DFT results

| Compound | Space group | System | Method | Remark | Result | observed |
|---|---|---|---|---|---|---|
| CdZn3O4 | R-3m | Al substituting for Zn (site 2 of 2), 8.33% Al | MS0 | - | calculated largest gap near E<sub>F</sub> 0.484 eV; calculated energy gap between occupied and unoccupied states 0.000 eV | CdZn3O4 (alloy, P63mc): band gap 2.46 eV (film, near-band-edge luminescence) |
| orthorhombic Al4 Ga1 In2 P7 | Imm2, #44 | neutral gallium on the phosphorus site (GaP) (next to 4 Al), calculated in a cell of 28 atoms | DFT-r2SCAN | doubtful: the moment doesn't fit the electron count, so bands are partly filled on this k-mesh | calculated largest gap near E<sub>F</sub> 0.494 eV; calculated energy gap between occupied and unoccupied states 0.000 eV | - |
| CsB3H3 | Fm-3m | neutral Cs vacancy, 28-atom cell | DFT-HSE06 | - | calculated largest gap near E<sub>F</sub> 4.468 eV; calculated energy gap between occupied and unoccupied states 0.000 eV; total spin moment m<sub>s</sub> of the cell 1 Bohr magnetons; largest local magnetic moment (spin contribution) 0.023 Bohr magnetons | - |
| rhombohedral Cl6 Sn1 Zr1 | R-3, #148 | silver on the tin site (AgSn), on 1 of 4 sublattice sites | BEEF-vdW | - | calculated largest gap near E<sub>F</sub> 2.372 eV; calculated energy gap between occupied and unoccupied states 0.000 eV | - |
| rhombohedral Al1 In1 Sb2 | R3m, #160 | - | r2SCAN+rVV10 | - | calculated largest gap near E<sub>F</sub> 0.846 eV; calculated energy gap between occupied and unoccupied states 0.846 eV | - |
| trigonal O2 Pu2 S1 | P-3m1, #164 | - | r2SCAN50 | - | calculated largest gap near E<sub>F</sub> 3.716 eV; calculated energy gap between occupied and unoccupied states 3.716 eV; largest local magnetic moment (spin contribution) 4.381 Bohr magnetons | - |
| monoclinic La1 O12 Sc4 Y3 | Pm, #6 | aluminum on the scandium site (AlSc) (site 2 of 2), on 1 of 8 sublattice sites | DD-r2SCANH | - | calculated largest gap near E<sub>F</sub> 7.057 eV; calculated energy gap between occupied and unoccupied states 7.057 eV | - |
| orthorhombic Cl2 H2 Mo1 O3 | Pmn2<sub>1</sub>, #31 | tungsten on the molybdenum site (WMo), on 1 of 4 sublattice sites | r2SCAN+rVV10 | - | calculated largest gap near E<sub>F</sub> 2.486 eV; calculated energy gap between occupied and unoccupied states 2.486 eV | - |
| monoclinic B1 F5 Zn1 | C2/c, #15 | cadmium on the zinc site (CdZn), on 1 of 4 sublattice sites | DFT-r2SCAN | - | calculated largest gap near E<sub>F</sub> 5.728 eV; calculated energy gap between occupied and unoccupied states 5.728 eV | - |
| SnSi7C8 | C2 | neutral C interstitial, 48-atom cell | DFT-HSE06 | doubtful | calculated largest gap near E<sub>F</sub> 0.937 eV | - |
| tetragonal O8 Sc1 Si2 Ta1 | I-4, #82 | neutral silicon vacancy (VSi) (site 1 of 2), calculated in a cell of 48 atoms | DFT-HSE06 | - | calculated largest gap near E<sub>F</sub> 2.814 eV; calculated energy gap between occupied and unoccupied states 2.814 eV; total spin moment m<sub>s</sub> of the cell 4 Bohr magnetons; largest local magnetic moment (spin contribution) 0.817 Bohr magnetons | - |
| monoclinic Mg2 Pb2 S3 Se1 | Pm, #6 | antimony on the sulfur site (SbS) (site 3 of 3), on 1 of 12 sublattice sites | DFT (LDA) | - | calculated largest gap near E<sub>F</sub> 0.540 eV; calculated energy gap between occupied and unoccupied states 0.000 eV | - |
| monoclinic Hf1 O8 Ti2 V1 | Cm, #8 | - | HISS | - | calculated largest gap near E<sub>F</sub> 4.011 eV; calculated energy gap between occupied and unoccupied states 4.011 eV; largest local magnetic moment (spin contribution) 0.808 Bohr magnetons | - |
| orthorhombic Hf1 La1 N1 O2 | I2<sub>1</sub>2<sub>1</sub>2<sub>1</sub>, #24 | sulfur on the nitrogen site (SN), on 1 of 6 sublattice sites | DFT-PBEsol | - | calculated largest gap near E<sub>F</sub> 2.277 eV; calculated energy gap between occupied and unoccupied states 0.000 eV | undoped Hf1 La1 N1 O2 (Pnma): band gap 3.35 eV |
| delafossite LaCuO<sub>2</sub> | R-3m, #166 | selenium on the oxygen site (SeO), on 1 of 16 sublattice sites | DFT-HSE06 | - | calculated largest gap near E<sub>F</sub> 3.506 eV; calculated energy gap between occupied and unoccupied states 3.506 eV | - |
| K2NiF4-type K<sub>2</sub>ZnF<sub>4</sub> | - | neutral oxygen interstitial (O<sub>i</sub>), calculated in a cell of 35 atoms | DFT-HSE06 | - | calculated largest gap near E<sub>F</sub> 6.052 eV; calculated energy gap between occupied and unoccupied states 6.052 eV | - |
| triclinic Pb3 S4 Sn1 | P-1, #2 | neutral lead on the tin site (PbSn), calculated in a cell of 32 atoms | TPSSh | - | calculated largest gap near E<sub>F</sub> 0.621 eV; calculated energy gap between occupied and unoccupied states 0.621 eV | - |
| chalcopyrite MgSiAs<sub>2</sub> | - | - | DFT-HSE06 | - | calculated largest gap near E<sub>F</sub> 1.817 eV; calculated energy gap between occupied and unoccupied states 1.817 eV | optical gap 1.83 eV (at an unstated temperature) |
| orthorhombic Al3 As3 Ga1 P1 | Pmm2, #25 | indium on the gallium site (InGa), on 1 of 4 sublattice sites | GW (G₀W₀@HSE06) | - | calculated largest gap near E<sub>F</sub> 1.917 eV; calculated energy gap between occupied and unoccupied states 1.917 eV | - |
| cubic Al4 P1 Sb3 | P-43m, #215 | neutral phosphorus on the aluminum site (PAl), calculated in a cell of 32 atoms | evGW0@r2SCAN | - | calculated largest gap near E<sub>F</sub> 0.734 eV; calculated energy gap between occupied and unoccupied states 0.734 eV | - |
| Mg2CuInSe4 | Cm | Sn substituting for In, 1 in 6 | r2SCAN+D3(BJ) | doubtful: the moment doesn't fit the electron count, so bands are partly filled on this k-mesh | calculated largest gap near E<sub>F</sub> 0.388 eV; calculated energy gap between occupied and unoccupied states 0.000 eV | - |
| YBO2Se | Cmc21 | Cl substituting for O (next to 2 B), 1 in 12 | mBEEF | - | calculated largest gap near E<sub>F</sub> 2.619 eV; calculated energy gap between occupied and unoccupied states 0.000 eV | undoped YBO2Se (Cmc21): band gap 3.45 eV (optical) |
| orthorhombic Cd1 Cs2 S2 | Ibam, #72 | - | DFT (LDA) | - | calculated largest gap near E<sub>F</sub> 1.937 eV; calculated energy gap between occupied and unoccupied states 1.937 eV | - |
| orthorhombic As1 In4 P3 | I2<sub>1</sub>2<sub>1</sub>2<sub>1</sub>, #24 | - | WC | - | calculated largest gap near E<sub>F</sub> 0.390 eV; calculated energy gap between occupied and unoccupied states 0.390 eV | - |
| rhombohedral Ba6 Ni5 O15 | R32, #155 | - | evGW0@r2SCAN | - | calculated largest gap near E<sub>F</sub> 2.554 eV; calculated energy gap between occupied and unoccupied states 2.554 eV | - |
| Sc3AlN4 | P2/m | neutral N vacancy (site 4 of 6), 32-atom cell | DFT-r2SCAN | - | calculated largest gap near E<sub>F</sub> 0.293 eV; calculated energy gap between occupied and unoccupied states 0.000 eV | - |
| wolframite-type NiMoO4 | P2/c | N substituting for O (next to 1 Mo and 2 Ni), 1 in 16 | r2SCAN+rVV10 | not the ground state | calculated largest gap near E<sub>F</sub> 0.728 eV; calculated energy gap between occupied and unoccupied states 0.000 eV | undoped NiMoO4 (P2/c): band gap 1.7 eV (polycrystal, 295 K, optical reflectance edge) |
| tetragonal Cd3 Se2 Te1 | I-4m2, #119 | neutral interstitial tellurium (Te<sub>i</sub>), calculated in a cell of 30 atoms | DFT-HSE06 | - | calculated largest gap near E<sub>F</sub> 1.226 eV; calculated energy gap between occupied and unoccupied states 1.226 eV | - |
| monoclinic Li1 O2 | P2<sub>1</sub>/c, #14 | fluorine on the oxygen site (FO) (4-fold site), on 1 of 32 sublattice sites | DFT-HSE06 | - | calculated largest gap near E<sub>F</sub> 1.077 eV; largest local magnetic moment (spin contribution) 0.474 Bohr magnetons | - |
| monoclinic Ca1 Ge1 O8 P2 | C2/c, #15 | neutral calcium vacancy (VCa), calculated in a cell of 48 atoms | DFT-HSE06 | - | calculated largest gap near E<sub>F</sub> 5.605 eV; calculated energy gap between occupied and unoccupied states 0.436 eV; total spin moment m<sub>s</sub> of the cell 2 Bohr magnetons; largest local magnetic moment (spin contribution) 0.423 Bohr magnetons | - |
| Ge2N2O | Cmc21 | Br substituting for O, 25% Br | DFT-HSE06 | - | calculated largest gap near E<sub>F</sub> 3.250 eV; calculated energy gap between occupied and unoccupied states 0.000 eV | - |
| LaInO3 | P63/mmc | Y substituting for La, 1 in 6 | DFT-HSE06 | - | calculated largest gap near E<sub>F</sub> 3.639 eV; calculated energy gap between occupied and unoccupied states 3.639 eV | - |